Computed values

compound & space group & system & observed & method & remark & result \\
\hline
K₃DySi₂O₇ & P6₃/mcm & at 300 K & - & r2SCAN meta-GGA & - & third-order force as a percentage of the second-order force for classical thermal displacements 15; percentage share of four-phonon interactions in the scattering of heat-conducting phonons 23; tunnelling contribution as a percentage of thermal conductivity 50 \\
amorphous Hf₂Si₂N₂O₅ & - & Hᵢ center & - & HSE06 hybrid DFT & this method missed its lab check in oxides; a learned potential made the glass; only 2 of 6 sites gave a value & SD of vertical charge transition level from E_VBM across defect sites (q: 0 → +1) 0.50 eV \\
Hf₂Pd₃Zn & P4mm & - & - & Eliashberg theory (on r2SCAN's linear response, with PBEsol's spin-orbit correction) & - & r2SCAN electronic specific heat coefficient γ, including any spin-orbit correction 6.90 mJ/(mol K²); anisotropic Eliashberg Tc with the r2SCAN functional (incl. SOC correction, if any) 0.3 K; electron-phonon coupling strength from r²SCAN with any correction for spin-orbit interaction 0.34; isotropic Eliashberg Tc (r2SCAN, SOC-corrected where applicable) 0.0 K; λ × mean-squared phonon energy 59.9 meV²; logarithmic average phonon frequency ω_log in r2SCAN, including any spin-orbit correction 10.6 meV \\
ZnCoCr₄O₈ & F-43m & at 300 K & - & r2SCAN+U & - & frequency at which the normalised accumulated lattice thermal conductivity reaches 50% 81 cm⁻¹; frequency at which the normalised accumulated lattice thermal conductivity reaches 90% 234 cm⁻¹ \\
Nb₃TeCl₇ & P-3m1 & free carriers (electrons) & - & r2SCAN with spin–orbit coupling & The undoped crystal's own electrons and holes change the coefficient by 10 μV/K or more up to 10¹⁸ per cm³ at 600 K and up to 10¹⁹ at 900 K, and the second set's often at heavier doping and lower temperature too. Those values hang on the gap, and on giving electrons and holes the same relaxation time. r2SCAN usually makes a gap too narrow. HSE06 gives these bands a gap of 1.57 eV; The electrons are so heavy that they may hop rather than move in bands, which the calculation assumes & thermoelectric power at room temperature and a carrier density of 1e+18 cm⁻³ -746 uV/K; thermoelectric power at room temperature and a carrier density of 1e+19 cm⁻³ -548 uV/K; thermoelectric power at room temperature and a carrier density of 1e+20 cm⁻³ -350 uV/K; thermoelectric power at room temperature and a carrier density of 1e+21 cm⁻³ -154 uV/K \\
Ti₆MnSe₂ & P-62m & - & - & r2SCAN meta-GGA & - & energy width ΔE of the hyperbolic window 0.00 eV; average interband dielectric loss factor ε″ over the 800–2500 nm band 46 \\
amorphous Co₈SiB & - & - & - & r2SCAN meta-GGA & a learned potential made the glass; some cells are partly ordered; this method failed its lab check & lattice thermal conductivity κL at room temperature 0.94 W m-1 K-1 \\
magnesium hafnate (MgHfO₃) & R3c & at 300 K & - & r2SCAN meta-GGA & - & Λ_median of heat-carrying phonons 73 nm; median group velocity of heat-carrying phonons 3.2 km/s; τ_median of heat-conducting phonons 22 ps \\
CuNiCrO₄ & Imma & - & - & r2SCAN+U & - & magnetic moment on the copper atom -0.63 μ_B; magnetic moment on the nickel atom 1.38 μ_B; magnetic moment on the chromium atom 2.18 μ_B \\
Ca2CoTaO6 & P21/m & - & - & harmonic phonons (r2SCAN, with PBEsol+U's Born charges) & - & min. optical phonon freq. at Γ (DFT-r2SCAN, neg. if imag.) -124 cm⁻¹; ω_max(Γ) (r2SCAN, no LO-TO splitting) 881 cm⁻¹; min. cell-doubling phonon freq. (r2SCAN, imaginary as negative) -122 cm⁻¹; wavenumber of the largest imaginary mode at the r²SCAN level (written as negative, 0 if absent) -124 cm⁻¹; max. phonon freq. (r2SCAN) 881 cm⁻¹ \\
YScNiPt & F-43m & - & - & r2SCAN meta-GGA & - & free-carrier plasma frequency 5.92 eV; square root of the mean-square Fermi velocity 6.27 ×10⁵ m/s; bulk resistivity × electron mean free path 9.01 ×10⁻¹⁶ Ω m² \\
Cu₄CdZnSn₂S₈ & P-42m & (110) face, top layer CdZnSn₂S₄, then Cu₄S₄, from the bulk band edges & - & r2SCAN meta-GGA & - & surface electron affinity χ 4.98 eV \\
C₉H₉NO₄ & P-1 & - & - & r2SCAN+rVV10 shifted to the HSE06 gap & - & energy at which direct absorption first reaches 1 per micrometre 3.57 eV; calculated excess of the optical onset over the energy gap 0.02 eV; energy at which direct absorption first reaches 10 per micrometre 3.84 eV; direct absorption coefficient at 589 nm 0.00 per μm; ideal solar conversion efficiency of a 0.5 micron thick PV cell without phonon-assisted absorption 1.0 % \\
LaIn₂ & Imma & - & - & the RPA on formation and cohesion (on r2SCAN's orbitals) & from fcc In & compound formation energy from RPA total energies -0.58 eV per atom \\
TiMo₃C₄ & R-3m & - & - & r2SCAN meta-GGA & - & magnetic moment per atom 0.00 μB/atom \\
Zn₂InAsO₆ & C2/c & p-type conduction & - & r2SCAN with spin–orbit coupling & - & thermoelectric power at room temperature and a carrier density of 1e+18 cm⁻³ 714 uV/K; thermoelectric power at room temperature and a carrier density of 1e+19 cm⁻³ 518 uV/K; thermoelectric power at room temperature and a carrier density of 1e+20 cm⁻³ 331 uV/K; thermoelectric power at room temperature and a carrier density of 1e+21 cm⁻³ 183 uV/K \\
SrSnP & P4/nmm & p-type conduction & - & HSE06 with spin–orbit coupling & - & thermoelectric power at 600 K and a carrier density of 1e+20 cm⁻³ -5 uV/K; thermoelectric power at 600 K and a carrier density of 1e+21 cm⁻³ -8 uV/K \\
Ni₃₁Si₁₂ & P321 & - & volume 11.01 Å³/atom (diffraction) & DFT (PBE) & - & cell volume per atom 11.0 A^3/atom \\
AgCuGa₂Se₄ & I-4 & Ni_{Cu} center, in the growth that favours it most & - & r2SCAN with HSE06 band edges & - & formation energy with the Fermi level at midgap 0.44 eV \\
VRuRhGa & F-43m & - & - & r2SCAN meta-GGA & - & σ_abs/V for a small spherical nanoparticle in water at λ = 400–700 nm 7.3 μm²/μm³; σ_abs/V for a small spherical nanoparticle in water at λ = 700–1350 nm 2.6 μm²/μm³ \\
Ac₂CoSi & P6₃/mmc & - & - & r2SCAN+rVV10 & the magnetic order is undecided & magnetic moment per atom 0.05 μB/atom \\
VOF2 & Cc & - & - & r2SCAN+U & - & hole eff. mass (a direction) 4.3 mₑ; hole effective mass along b 12 mₑ \\
SrAuBi₃ & Pmn2₁ & - & - & r2SCAN+rVV10 & - & mean Bader charge on strontium atoms 1.42 e; mean Bader charge on gold atoms -0.82 e; mean Bader charge on bismuth atoms -0.20 e \\
germanium carbide (GeC) & P4₂/mnm & - & - & DFT (PBEsol) & without LO-TO splitting & maximum zone-center phonon frequency (no LO-TO splitting) 810 cm⁻¹ \\